Simulation summary

formula	symmetry	experimental value	functional	remark	result
Ag2 O7 W2	P-1, no. 2	-	HSE06	-	calculated least direct gap 2.94 eV
Al1 In1 Se4 Zn1	I-4, no. 82	-	r2SCAN+rVV10	-	calculated least direct gap 2.08 eV
perovskite LaTmO3	-	-	HSE06	4f levels left out	calculated least direct gap 6.45 eV
CsKCoI4	P21/m	-	r2SCAN+U+rVV10	-	calculated least direct gap 2.60 eV; calculated band gap with spin-orbit coupling 2.40 eV
Al2 As1 Sb1	P-4m2, no. 115	-	r2SCAN+rVV10	-	calculated least direct gap 1.03 eV; calculated band gap with spin-orbit coupling 0.86 eV
Mg1 O2 Zn1	Pmc21, no. 26	Mg1 O2 Zn1 (alloy, P63mc): band gap = 4.5 eV (film)	HSE06	-	calculated least direct gap 3.84 eV; density 4.26 g/cm³; energy above competing phases 40 meV/atom
Sc4Al4O11	P1	-	HSE06	-	calculated least direct gap 2.75 eV
La2 Se4 Sr1	Cmcm, no. 63	-	HSE06	-	calculated least direct gap 2.18 eV; calculated band gap with spin-orbit coupling 1.92 eV
C16H12F3NO4	P-1, no. 2	-	HSE06	-	calculated least direct gap 2.85 eV; calculated band gap with spin-orbit coupling 2.70 eV
Ba11 Ir4 O24	I41/a, no. 88	-	HSE06	-	calculated least direct gap 0.99 eV
Cl3 Hg1 Tl1	Pnma, no. 62	band gap = 2.74 eV (single crystal, 292 K, optical absorption edge)	HSE06	-	calculated least direct gap 4.11 eV
Ba4PbF10	I4/mmm	-	HSE06	-	calculated least direct gap 6.90 eV; calculated band gap with spin-orbit coupling 5.32 eV; calculated least direct gap with spin-orbit coupling 6.18 eV